Simulation summary

* Ti6ZnAl (Pm-3): PBEsol+DMFT electronic heat capacity coefficient γ 14.792 mJ/(mol K²)
* tetragonal Sc3CoAg2 (P4/mmm, no. 123): PBEsol+DMFT electronic heat capacity coefficient γ 14.880 mJ/(mol K²)
* V4As2CN (P-3m1): PBEsol+DMFT electronic heat capacity coefficient γ 19.000 mJ/(mol K²)
* tetragonal Mn2FeCoC4 (I-4, no. 82): PBEsol+DMFT electronic heat capacity coefficient γ 35.016 mJ/(mol K²)
* monoclinic HfTa2TiO8 (P2/m, no. 10), at 5 GPa: PBEsol+DMFT electronic heat capacity coefficient γ 46.54 mJ/(mol K²)
* monoclinic ZrV2S5Se (Cm, no. 8): PBEsol+DMFT electronic heat capacity coefficient γ 38.214 mJ/(mol K²)
* cubic Ti3Sn (Pm-3m, no. 221): PBEsol+DMFT electronic heat capacity coefficient γ 18.020 mJ/(mol K²)
* monoclinic NiAl5 (C2/m, no. 12): PBEsol+DMFT electronic heat capacity coefficient γ 5.922 mJ/(mol K²)
* AlNiP (I4/mmm): PBEsol+DMFT electronic heat capacity coefficient γ 3.099 mJ/(mol K²)
* tetragonal NbSiSb (P4/nmm, no. 129), (100) surface plane, 3.6 Å film: PBEsol+DMFT electronic heat capacity coefficient γ 10.983 mJ/(mol K²)
* cubic MgTaRuAu (F-43m, no. 216), on the lattice of MgTaRuIr: PBEsol+DMFT electronic heat capacity coefficient γ 7.904 mJ/(mol K²)
* monoclinic NbS2 (C2/m, no. 12): PBEsol+DMFT electronic heat capacity coefficient γ 5.490 mJ/(mol K²); vs expt.: NbS2 (P63/mmc): Sommerfeld coefficient = 18.39 mJ/(mol K²) (below 10 K, from the heat capacity, on a polycrystal)
* LaTi2Si2N (I4/mmm): PBEsol+DMFT electronic heat capacity coefficient γ 15.648 mJ/(mol K²)
* monoclinic Hf2CoSi2 (C2/m, no. 12), +3% biaxial strain in the (001) plane: PBEsol+DMFT electronic heat capacity coefficient γ 8.920 mJ/(mol K²)
* orthorhombic CrIr5 (Cmmm, no. 65), (010) surface plane, 17.0 Å film: PBEsol+DMFT electronic heat capacity coefficient γ 21.870 mJ/(mol K²)
* hexagonal AgNiS2 (P63/mmc, no. 194), +0.75% biaxial strain in the (0001) plane: PBEsol+DMFT electronic heat capacity coefficient γ 8.624 mJ/(mol K²)